Simulation summary

When Ba2In3Sn in Pmm2 is calculated with r²SCAN, the atomic volume is 35.9 A^3/atom.

When Ga6AlAsSb6 in Imm2 (+1% uniaxial strain along [100]) is calculated with PBEsol, the atomic volume is 27.8 A^3/atom.

When Sc2GeS5 in P63/mmc is calculated with r²SCAN+rVV10, the atomic volume is 22.4 A^3/atom.

When CsAgIrCl6 in P312 is calculated with r²SCAN+rVV10, the atomic volume is 31.3 A^3/atom.

We ran LDA on NbRb3S2Te2 in Fmm2 and found that its atomic volume is 34.8 A^3/atom.

We ran r²SCAN+D3(BJ) on HfZr2Se6 in P-31m (P-31m order with 33% unlike pairs) and found that its atomic volume is 25.4 A^3/atom.

We ran r²SCAN+rVV10 on Ba2O6PbSn in P4/mmm ((1,1) superlattice) and found that its atomic volume is 14.8 A^3/atom.

When alpha-AuSe in C2/m is calculated with r²SCAN+rVV10, the atomic volume is 23.5 A^3/atom. In the lab, it shows a volume of 23.11 Å³/atom (diffraction).

When ordered Mg0.4Cd0.6Se0.2S0.2Te0.6 in C2221 is calculated with PBEsol, the atomic volume is 30.6 A^3/atom.

We ran r²SCANh on graphite (carbon) in P63/mmc and found that its atomic volume is 9.2 A^3/atom. As measured, it has a volume of 8.82 Å³/atom (diffraction).

When Au8HfW in Cmmm is calculated with PET-MAD-S 1.6 (machine-learned potential), the atomic volume is 17.7 A^3/atom.

When ordered NaSbS0.5TeSe0.5 in P1 is calculated with r²SCAN+SOC, the atomic volume is 30.9 A^3/atom.